Computed values

formula	symmetry	system	theory	remark	energy of formation [eV per atom]	experiment
monoclinic Ag2CaCeCl8	P2/m, No. 10	-	r2SCAN+rVV10	-	-1.85	-
orthorhombic CoLa3Sn2	Pnma, No. 62	-	r2SCAN	-	-0.65	-
orthoferrite FeO3Tb	-	-	r2SCAN+U	-	-2.89	formation enthalpy = -1372 kJ/mol, or -2.845 eV/atom (298.15 K, solid-state electrochemical cells and DSC)
NaLiCs2S2	C2/m	-	LDA	-	-1.18	-
monoclinic AuRhTe4	C2/m, No. 12	-	r2SCAN+rVV10	-	-0.28	-
orthorhombic BiCoMn2O6	Pbcm, No. 57	-	r2SCAN+U+rVV10	-	-1.64	-
monoclinic AgAl4InSe8	C2, No. 5	-	r2SCAN	-	-0.88	-
BaSrTi2O6	P4/mmm	-	HSE06	-	-3.25	-
MgSi0.5Ge0.5P2	I-42d, No. 122	random substitutional alloy	r2SCAN	-	-0.46	-
tetragonal Nb2Pt3Ta	P4/mmm, No. 123	-	HSE06	doubtful: it includes the strain energy of another functional's geometry	-0.77	-
AgInSn2	P4/mmm	-	HSE06	-	0.08	-
tetragonal Ir8Pt	I4/mmm, No. 139	-	MACE-MPA-0 (machine-learned potential)	-	0.02	-
monoclinic Ag4LiS10Tl5	Pc, No. 7	-	r2SCAN+rVV10	-	-0.31	-
TlCu3S2	C2/m	-	BEEF-vdW	-	-0.26	formation enthalpy = -159 kJ/mol (298 K, EMF)
SiTeS	C2/m	-	r2SCAN	-	-0.40	-
orthorhombic Ca3Ni3Zn8	Immm, No. 71	-	r2SCAN	-	-0.24	-
triclinic B2Ba2CaS3Se3	P1, No. 1	-	PBEsol	-	-1.28	-
tetragonal AgAuIn	I4mm, No. 107	-	HSE06	doubtful: it includes the strain energy of another functional's geometry	-0.13	-
LaCo4Sn12	Im-3	-	r2SCAN	-	-0.02	-
monoclinic RhSb2Sr2	C2/m, No. 12	-	r2SCAN+rVV10	-	-0.94	-
CePuBr5	P21/m	-	r2SCAN+rVV10	-	-2.03	-
AlB2-type TaB2	P6/mmm	-	r2SCAN	-	-0.68	formation enthalpy = -52 kcal/mol, or -0.752 eV/atom (hexagonal)
Cu2Fe2Br7	C2/c	-	r2SCAN+U+rVV10	-	-0.54	-
BaV2O6·H2O	P212121	-	PBEsol	-	-2.29	-
Sr3Zn2Sn2	Immm	-	PBEsol	-	-0.52	-
ZrRh5P	P4/mmm	-	r2SCAN	-	-0.77	-
orthorhombic Cr3Ti	Immm, No. 71	-	RPA@r2SCAN	-	0.03	-
tetragonal Ni8Ru	I4/mmm, No. 139	-	MACE-MPA-0 (machine-learned potential)	-	0.04	-
Cr2Fe3Sn3	Pmmm	-	SevenNet-0 (machine-learned potential)	-	0.21	-
orthorhombic CaIO2Sb	Cmcm, No. 63	-	r2SCAN	-	-2.02	-
Au2AgZn	P4/mmm	-	r2SCAN	-	-0.16	-
ScWMo4	C2/m	-	RPA@r2SCAN	-	0.05	-